Within r2SCAN+U, FeMn3O4F4 [C2] is found to have a mass density of 4.62 g/cc and an energy relative to competing phases of 21 meV/atom.
Within DFT-r2SCAN, Fe3Ir3Ga2 [I-42d] is found to have an enthalpy of formation of -0.3 eV atom⁻¹.
Within DFT-PBE, V2MnO5 [Cmcm] is found to have a largest local moment of 3.84 μB, a spontaneous magnetization of 0.00 T and an energy gain of the FM state over the most stable alternative spin configuration of -30 meV per magnetic atom.
antifluorite Mg2Si (ε_biax = -1.5% in the (001) plane) was studied in SevenNet-l3i5 (machine-learned potential) (remark: without LO-TO splitting), where its ω_max(Γ) equals 209 cm^-1. As measured, unstrained Mg2Si (Fm-3m) has a highest zone-centre phonon of 266.9 cm⁻¹ (300 K, infrared-active TO mode).
VInCl3 [P63/mmc] was studied in PBE+U+D3, of the electrons alone, at long wavelengths, where its RI equals 2.042 and its birefringence equals 0.016.
KBa7 [Im-3m] was studied in DFT-r2SCAN, where its mass density equals 3.13 g/cc and its E_coh equals 1.83 eV atom⁻¹.
CuGeTeO6 [Pc] was studied in DFT-r2SCAN, where its largest local moment equals 0.71 μB, its spontaneous magnetization equals 0.00 T and its energy gain of the FM state over the most stable alternative spin configuration equals -2 meV per magnetic atom.
Sr2TeSe [P4/mmm] was studied in DFT-PBE, where its bulk modulus equals 36 GPa.
Within r2SCAN+rVV10, NaCsH2 [P63/mmc] is found to have a mass density of 3.08 g/cc, an energy relative to competing phases of 88 meV/atom and an E_coh of 1.86 eV atom⁻¹.
Within r2SCAN+rVV10, LiCrTe2 [P-3m1] is found to have a mass density of 5.65 g/cc, an energy relative to competing phases of -20 meV/atom and an E_coh of 3.34 eV atom⁻¹.
Within PET-MAD-S 1.6 (machine-learned potential), a (110)-oriented surface of Heusler InCu2Sc (film thickness 4.5 Å) is found to have a surface energy γ of 1.4 J m⁻².
the AuGa2 (C1) structure at a richness in gallium of 0.5 was studied in PBE surface energies in the Wulff construction, where its percentage of {100} facets equals 0.0 % and its share of the leading facets equals 55.3 %.
Within DFT-HSE06, LaSiP3 [P21] is found to have a calculated E_g^dir of 1.14 eV.
GeSb2 [Pnma] was studied in DFT-r2SCAN, where its volume equals 32 Å^3/atom.
Within a relaxation time of 10 fs in r2SCAN with spin-orbit coupling, Bi2Sb2Te3 [R-3m] (temperature: 300, doping: 20) is found to have an n-type PF_max (300 K, τ = 10 fs) of 31.0 μW/(cm K²) and a (S²σ)_max for hole doping (CRTA, τ = 10 fs, T = 300 K) of 10.3 μW/(cm K²).
Ti2N2Se [Immm] was studied in r2SCAN+rVV10, where its magnetic moment per atom equals 0.0 μ_B/atom.
ScMgYSe4 [Imma] was studied in DFT-r2SCAN, where its magnetic moment per atom equals 0.0 μ_B/atom.
Within optB86b-vdW, Ba4Sb5Br2 [I4/mmm] is found to have a calculated band-gap energy of 0.0 eV.
Within PBE+D3(BJ), a sheet of NbWTe4 [Cm] (2 layers) is found to have a cleavage energy of 0.7 J m⁻².
LiAg [I41/amd] (at the lattice parameters of AgAl) was studied in optB88-vdW, where its near-Fermi-level density of states (DOS, window half-width ≈ 0.2 eV) equals 0.340 states/eV per atom and its average electron speed at the Fermi level equals 8.358 10⁵ m/s.
Within r2SCAN+rVV10, CoLi4H4 [I4/m] is found to have a volume of 8 Å^3/atom.
Within DFT-r2SCAN, Ru3TiZr2Sb3 [I-4m2] is found to have a mass density of 8.14 g/cc, an E_coh of 5.35 eV atom⁻¹ and a total density of states (TDOS) at E_F of 1.13 per eV per atom.
Within MACE-MPA-0+D3(BJ) (machine-learned potential), a sheet of WMoS2Se2 [Pm] (2 layers) is found to have a cleavage energy of 0.5 J m⁻².
phase III KNO3 was studied in DFT-r2SCAN, where its optical dielectric constant equals 2.14, its min. optical phonon freq. (Γ point) equals 113 cm^-1, its max. Gamma-point phonon frequency (incl. LO/TO splitting) equals 1462 cm^-1 and its average polar-mode frequency ⟨ω⟩ equals 145 cm^-1.
Within DFT-PBEsol, BN [F-43m] (-1% biaxial strain in the (111) plane) is found to have a volume of 6 Å^3/atom. As measured, unstrained BN (F-43m) has a volume of 5.91 Å³/atom (diffraction).
GaSr2SbO6 [I4/m] was studied in DFT-HSE06, where its calculated E_g^dir equals 3.24 eV.
Cd6Hg3S8 [C2] was studied in r2SCAN+rVV10, where its volume equals 25 Å^3/atom.
hexagonal close-packed Y was studied in DFT-PBEsol, where its lowest q = 0 optical phonon frequency ν_opt (minus sign if imaginary) equals 89.80 cm^-1, its c-axis ρ_e-ph at 300 K equals 32.59 uOhm cm, its electron-phonon coupling parameter equals 0.669 and its electronic mean free path ℓ at 300 K equals 2.167 nm. Experiment gives it a resistivity of 34.6 μΩ cm (single crystal, along c) and an electron–phonon coupling constant of 0.3 (α).
AlNiRhTi [P4mm] was studied in DFT-PBEsol, where its elastic modulus C13 equals 175.3 GPa, its elastic modulus C33 equals 237.5 GPa, its elastic modulus C44 equals 88.57 GPa, its isotropically averaged Drude plasma energy equals 4.303 eV, its ω_p (basal plane) equals 3.676 eV and its unscreened plasma frequency along c equals 5.340 eV.
Within r2SCAN+D4, AlLiAsCl7 [P63mc] is found to have a volume of 32 Å^3/atom.
In4AsN3 [P-43m] was studied in DFT-PBEsol, where its Hill shear modulus equals 36.49 GPa, its isotropic Young's modulus in the Voigt–Reuss–Hill (VRH) scheme equals 97.99 GPa, its largest normal-mode wavenumber at the simulation cell's Brillouin-zone center equals 466.1 cm^-1, its InAs–InN mixing energy (F-43m endmembers as reference) equals 174.9 meV/atom, its ν_VRH equals 0.343 and its Vickers hardness (empirical model) equals 5.511 GPa.
AlBP2 [P3m1] was studied in HSEsol, where its calculated minimum direct energy gap equals 2.067 eV.